Computed values

r²SCAN with HSE06 band edges predicts that interstitial O in Ca6HfO8 in Fm-3m has a zero phonon line (hole capture at charge -1) of 3.25 eV, a relaxation energy (hole capture at charge -1) of 2.27 eV, an emission peak if radiative (hole capture at charge -1) of 0.98 eV and an emission width at 300 K (hole capture at charge -1) of 0.86 eV.
r2SCAN meta-GGA predicts that Ba₂InAlO₅ (barium indium aluminum oxide) in #74 has a bulk modulus of 114 GPa.
r2SCAN meta-GGA gives LaYSi₃ (lanthanum yttrium silicide) in #63 a volume of 21.6 Å³/atom.
r²SCAN+rVV10 predicts that C₂₂H₁₆F₆O₂S₂ in #2 has an energy above hull of 257 meV/atom, a cohesive energy of 5.02 eV/atom and a density of 1.65 g/cm³.
DD-RSH-CAM predicts that a F dopant on an O site in SiO₂ (silicon(IV) oxide) in #9 (position 4a, x/a = 0.44, y/b = 0.44, z/c = 0.02) has a transition level above valence band (+1/0) of 7.53 eV, a transition level below conduction band (+1/0) of 3.52 eV, a transition level above valence band (0/-1) of 7.79 eV and a transition level below conduction band (0/-1) of 3.26 eV.
r2SCAN meta-GGA predicts that ZrTiSnO₆ (zirconium titanium tin oxide) in #102 has a shear modulus of 103 GPa, a Young's modulus of 266 GPa, a Poisson ratio of 0.30, a density of 5.54 g/cm³, a hydrostatic bulk modulus of 213 GPa and a universal anisotropy index of 1.5.
r2SCAN meta-GGA predicts that the (112̄1) surface of PrPdZn intermetallic in #189 (2 Pd termination above 2 Pr) has a work function of 3.15 eV.
r2SCAN meta-GGA gives Re on GaN(0001) an interface energy of 2.18 J/m².
r²SCAN+rVV10 predicts that Cs3SbBr7 in P4/mbm has a mean Bader basin volume (Cs) of 40.7 Å³, a mean Bader basin volume (Sb) of 17.4 Å³ and a mean Bader basin volume (Br) of 41.1 Å³.
Measurements on MgCr2O4 (Fd-3m) find a band gap of 2.98 eV (nanostructure). GGA-PBEsol gives MgCr2O4 in Fd-3m a theoretical band gap of 1.64 eV.
r2SCAN meta-GGA gives SrMg₂Ga₄ intermetallic in #71 a wavelength (dip in reflectance) of 510 nm and a reflectance (dip in reflectance) of 49 %.
CAM-B3LYP predicts that Cs₂TlAs (cesium thallium arsenide) in #38 has a theoretical band gap of 2.88 eV.